{"compound": "full-Heusler TiRu2Si", "system": "600 K", "method": "r2SCAN", "third-order anharmonic force in classically sampled thermal configurations as a percent of the harmonic force": 14, "four-phonon percentage of the total scattering rate of heat-carrying phonons": 11, "percent of lattice heat conduction due to interband phonon tunneling": 1}
{"compound": "Ir3Rh2La", "space_group": "P6/mmm, no. 191", "method": "r2SCAN", "remark": "metallic, and in good metals electrons carry most of the heat", "bulk modulus divided by modulus of rigidity": 2.47, "longitudinal wave velocity [km/s]": 4.84, "vt [km/s]": 2.48, "mean sound speed [km/s]": 2.78, "Debye temperature TD [K]": 319, "minimum lattice thermal conductivity [W m-1 K-1]": 0.81}
{"compound": "Fm-3m SrO (100) with a Pm-3m VIr3 (100) overlayer", "method": "r2SCAN+rVV10", "remark": "this method failed a lab check: work of separation", "work of separation W_sep [J/m^2]": 1.82}
{"compound": "Ga6PAs5", "space_group": "P-4m2", "system": "on the lattice of Al6PAs5", "method": "r2SCAN0", "computed minimum direct band gap [eV]": 2.396}
{"compound": "Cu2Ni3Ba", "space_group": "P6/mmm, no. 191", "method": "r2SCAN", "ΔEf [eV atom⁻¹]": 0.1}
{"compound": "TaZrHf2N4", "space_group": "P3m1, no. 156", "method": "WC", "average DOS within approximately ±0.2 eV of the Fermi level [states/eV per atom]": 0.344}
{"compound": "Ni5Co", "space_group": "P-62m, no. 189", "system": "(0001) plane strained biaxially by +2%, remaining dimensions unchanged", "method": "PBEsol", "average DOS within approximately ±0.2 eV of the Fermi level [states/eV per atom]": 1.590, "electron spin polarization in an energy window around EF [%]": -79.80, "maximum local spin moment [μ_B]": 1.820, "total energy per atom referenced to zero strain [meV atom⁻¹]": 12.71, "⟨σ∥⟩ (tension positive) [GPa]": 9.590}
{"compound": "Pm-3m FeNi3(110) on R-3 CaMgC2O6(10-11)", "method": "r2SCAN+rVV10", "d_min (film–substrate) [Å]": 2.03, "interface dipole barrier [eV]": 1.67}
{"compound": "monoclinic ZrO2", "system": "complex of substitutional La on the Zr site and substitutional Hf on the Zr site", "method": "r2SCAN", "Eb (isolated defects minus complex) for (Hf_Zr–La_Zr)^{0} from Hf_Zr^{0} + La_Zr^{0} [eV]": 0.04, "Eb (isolated defects minus complex) for (Hf_Zr–La_Zr)^{1-} from Hf_Zr^{0} + La_Zr^{1-} [eV]": 0.01}
{"compound": "Cu6GeO8", "space_group": "Fm-3m, no. 225", "system": "P = 6 GPa", "method": "optB88-vdW", "average DOS within approximately ±0.4 eV of the Fermi level [states/eV per atom]": 0.420}
{"compound": "Ba3Fe2RhO9", "space_group": "P-3m1", "method": "r2SCAN+U", "me* [m₀]": 1.70}
{"compound": "ZrAs", "space_group": "R3m", "method": "MS1", "ΔEf [eV atom⁻¹]": -1.2}
{"compound": "Ni7Be", "space_group": "Fm-3m", "method": "r2SCAN", "net spin moment [Bohr magnetons per atom]": 0.5}
{"compound": "Rb2TiSe2S", "space_group": "P-1", "method": "r2SCAN+rVV10", "shortest Ti–S distance [Å]": 2.33, "shortest Ti–Se distance [Å]": 2.33, "shortest Rb–Se distance [Å]": 3.41}
{"compound": "HfTi2C2N", "space_group": "P3m1", "method": "vdW-DF2", "average DOS within approximately ±0.4 eV of the Fermi level [states/eV per atom]": 0.236}
{"compound": "RuF2Br2", "space_group": "Cmmm, no. 65", "method": "optB88-vdW", "remark": "not the ground state; without LO-TO splitting", "highest phonon wavenumber at q = 0 (without LO–TO splitting) [1/cm]": 608}
{"compound": "larnite (Ca2SiO4)", "method": "r2SCAN", "per cent change in a-axis length for a unit-cell volume change of 1 per cent": 0.37, "Δb/b (%) per 1% ΔV/V": 0.29, "per cent change in c-axis length for a unit-cell volume change of 1 per cent": 0.40}
{"compound": "MnCu2Cl5", "space_group": "Cm, no. 8", "method": "HSE06", "max abs(m) in Mn atomic spheres [μ_B]": 4.35, "max abs(m) in Cu atomic spheres [μ_B]": 0.35, "max abs(m) in Cl atomic spheres [μ_B]": 0.11}
{"compound": "Nb8BaO14", "space_group": "Pbam, no. 55", "method": "r2SCAN", "average QTAIM charge of Ba [e]": 1.63, "average QTAIM charge of Nb [e]": 2.01, "average QTAIM charge of O [e]": -1.26}
{"compound": "CoMoB", "space_group": "Pnma, no. 62", "method": "HSE06 with spin–orbit coupling", "intrinsic c-axis conductivity per unit relaxation time (σc/τ) at room temperature [×10¹⁸ per Ω m s]": 100, "intrinsic c-axis conductivity per unit relaxation time (σc/τ) at T = 600 K [×10¹⁸ per Ω m s]": 100, "intrinsic c-axis conductivity per unit relaxation time (σc/τ) at T = 900 K [×10¹⁸ per Ω m s]": 100}
{"compound": "Nb4Li2O11", "space_group": "C2/m, no. 12", "method": "r2SCAN+rVV10", "in-plane electron effective mass [m₀]": 1.0, "electron DOS mass mde [m₀]": 3.1, "effective conduction band density of states (300 K) [per cm³]": 1.4e+20, "energy separation between the two lowest conduction bands [eV]": 0.70, "effective hole mass [m₀]": 5.6, "mh* (∥ layers) [m₀]": 7.2}
{"compound": "ordered Rb0.5Li0.5NpS2", "space_group": "Cmcm, no. 63", "method": "r2SCAN", "me* [m₀]": 1.10}
{"compound": "ordered Mg0.5Hg0.5S", "space_group": "P-4m2, no. 115", "system": "(112)-oriented surface, terminated by MgHgS2 over MgHgS2, from the bulk band edges", "method": "HSE06", "surface ionization potential (IP) [eV]": 6.6}
{"compound": "CrPdF6", "space_group": "P-1, no. 2", "method": "r2SCAN+U", "AFM ordering temperature (TN) [K]": 93, "mean-field ordering temperature [K]": 175, "Curie-Weiss temperature θCW [K]": -63, "magnon bandwidth W [meV]": 94, "maximum magnon velocity [km/s]": 15, "min. magnon speed [km/s]": 4.4}
{"compound": "I41/amd ScVO4 (101) with a F-43m SiGe (110) overlayer", "method": "r2SCAN+rVV10", "work of separation W_sep [J/m^2]": 1.06, "d_min (film–substrate) [Å]": 1.70, "interface dipole barrier [eV]": 1.50}
{"compound": "Fm-3m Fe3Si (100) with a Pm-3m NdZn (100) overlayer", "method": "r2SCAN+rVV10", "work of separation W_sep [J/m^2]": 3.41, "d_min (film–substrate) [Å]": 2.41, "work function of the film minus that of the substrate [eV]": -0.13}
{"compound": "Heusler AlCo2Ta", "method": "M06-SX", "average DOS within approximately ±0.2 eV of the Fermi level [states/eV per atom]": 0.141, "electron spin polarization in an energy window around EF [%]": 56.02, "maximum local spin moment [μ_B]": 1.417, "expt.": "ordered moment 0.75 μB (for Co)"}
{"compound": "ordered W0.5Mo0.5SSe", "space_group": "P2/m, no. 10", "system": "two-dimensional structure, 2-layer", "method": "PET-MAD-S 1.6+D3(BJ) (machine-learned potential)", "cleavage energy Ecl [J/m^2]": 0.5}
{"compound": "AlNi4Nb", "space_group": "C2/m, no. 12", "method": "r2SCAN", "size of the Al NMR quadrupolar coupling CQ [MHz]": 1.84, "highest NQR transition frequency for Al [MHz]": 0.521}
{"compound": "La2Ag2ZnHgGa4", "space_group": "C222", "method": "r2SCAN", "average DOS within approximately ±0.2 eV of the Fermi level [states/eV per atom]": 0.358}
{"compound": "monoclinic Al2Y4O9", "method": "r2SCAN", "rms displacement of O along the a axis at 298 K [Å]": 0.083, "rms displacement of O along the b axis at 298 K [Å]": 0.081, "rms thermal displacement of O atoms parallel to c at 298 K [Å]": 0.092}
{"compound": "WNi8Ir2", "space_group": "P-1", "system": "193Ir Mössbauer spectrum", "method": "r2SCAN", "Ir isomer shift relative to Ir metal [mm/s]": 0.92}